{"compound": "Ca3IrN3", "space_group": "Cmcm", "method": "DFT-HSE06", "computed energy gap [eV]": 0.38}
{"compound": "CsBe4As3", "space_group": "P4/mmm", "method": "RS-DDH", "computed energy gap [eV]": 1.13}
{"compound": "Ti2TaVMn", "space_group": "Fmm2", "method": "BLYP", "computed energy gap [eV]": 0.00}
{"compound": "YCmCl6", "space_group": "C2", "method": "DFT-HSE06", "computed energy gap [eV]": 5.57}
{"compound": "monoclinic SrNb2O6", "method": "r2SCANh", "computed energy gap [eV]": 4.39, "measured": "band gap 4.18 eV (powder, UV-vis diffuse reflectance absorption edge)"}
{"compound": "Ga2Al2N3As", "space_group": "Cmm2", "system": "with the lattice vectors of Ga2Al2N3P", "method": "DFT-HSE06", "computed energy gap [eV]": 0.31}
{"compound": "Fr2KYI6", "space_group": "Fm-3m", "method": "DFT-HSE06", "computed energy gap [eV]": 4.31}
{"compound": "Sr4Fe3MoO12", "space_group": "P4/mmm", "method": "DFT-HSE06", "computed energy gap [eV]": 1.01}
{"compound": "TlInGe2Br8", "space_group": "P-1", "method": "r2SCAN+rVV10", "computed energy gap [eV]": 2.37}
{"compound": "Ba2SrWN4", "space_group": "Pmn21", "method": "DFT-r2SCAN", "computed energy gap [eV]": 1.76}
{"compound": "ScZrRhCu", "space_group": "F-43m", "system": "at a pressure of 6 GPa", "method": "r2SCAN+D3(BJ)-ATM", "computed energy gap [eV]": 0.00}
{"compound": "Nb3Ru4Al", "space_group": "R-3m", "method": "WC", "computed energy gap [eV]": 0.00}
{"compound": "Au3Sb2", "system": "(0001)-oriented film, roughly 8 Å in thickness, outermost Au sites occupied by Pt", "method": "WC", "computed energy gap [eV]": 0.00}
{"compound": "LaPdZn", "space_group": "Pnma", "system": "under uniaxial strain of +2% in the [001] direction, other dimensions fixed", "method": "HSE12s", "computed energy gap [eV]": 0.00}
{"compound": "Na2Al2SnAs4", "space_group": "P-421m", "method": "r2SCAN+rVV10", "computed energy gap [eV]": 0.00}
{"compound": "CePtSi", "space_group": "I41md", "method": "DFT-HSE06", "computed energy gap [eV]": 0.00, "measured": "band gap 0 eV (a metal, no gap)"}
{"compound": "NaNi2RuO6", "space_group": "R3", "method": "DFT-HSE06", "computed energy gap [eV]": 1.95}
{"compound": "KTi3F9", "space_group": "C2", "method": "DFT-HSE06", "computed energy gap [eV]": 0.00}
{"compound": "CdCl2", "space_group": "R-3m", "system": "lattice parameters and atomic positions from r2SCAN+rVV10", "method": "HSE06 with spin-orbit coupling", "computed energy gap [eV]": 4.90, "measured": "band gap 6.4 eV (single crystal, near-normal-incidence reflectance)"}
{"compound": "PbHg3SeTe3", "space_group": "R3m", "method": "PBE0", "computed energy gap [eV]": 0.76}
{"compound": "Ba2NbO3N", "space_group": "Cmcm", "method": "DFT-HSE06", "computed energy gap [eV]": 1.51}
{"compound": "CuGa5Te8", "space_group": "P-42m", "method": "DFT-HSE06", "computed energy gap [eV]": 1.01}
{"compound": "Bi2SeS2", "space_group": "Pnma", "method": "DFT-HSE06", "computed energy gap [eV]": 1.63}
{"compound": "Ba2InReO6", "space_group": "Fm-3m", "method": "DFT-HSE06", "computed energy gap [eV]": 0.98}
{"compound": "SrTa2O6", "space_group": "P-31m", "system": "with the lattice vectors of BaTa2O6", "method": "N12-SX", "computed energy gap [eV]": 6.13, "measured": "unstrained SrTa2O6 (Pnma): band gap 4.4 eV (powder, diffuse-reflection absorption spectroscopy)"}
{"compound": "VN3S2Br2", "space_group": "P-1", "method": "DFT-HSE06", "computed energy gap [eV]": 1.56}
{"compound": "AlxMo1−xN (x = 0.625)", "space_group": "P63mc", "system": "substitutionally disordered alloy", "method": "DFT-HSE06", "computed energy gap [eV]": 0.65}
{"compound": "ThSi2-type YSi2", "space_group": "I41/amd", "method": "HSEsol", "computed energy gap [eV]": 0.00, "measured": "YSi2 (phase not stated): band gap 0 eV (metallic, no gap)"}
{"compound": "CuGaSeTe", "space_group": "I212121", "method": "GW (G₀W₀@HSE06)", "computed energy gap [eV]": 1.30, "measured": "CuGaSeTe (I-42d): band gap 1.5 eV (film, optical transmittance and reflectance)"}
{"compound": "Ru2TaSb", "space_group": "I4/mmm", "method": "DFT-PBEsol", "computed energy gap [eV]": 0.00}
{"compound": "Ta2V4C3P3", "space_group": "C2/c", "method": "DFT-r2SCAN", "computed energy gap [eV]": 0.00}
{"compound": "CoCu6Al7", "space_group": "P2/m", "system": "+1.5% biaxial strain in the (001) plane", "method": "DFT (LDA)", "computed energy gap [eV]": 0.00}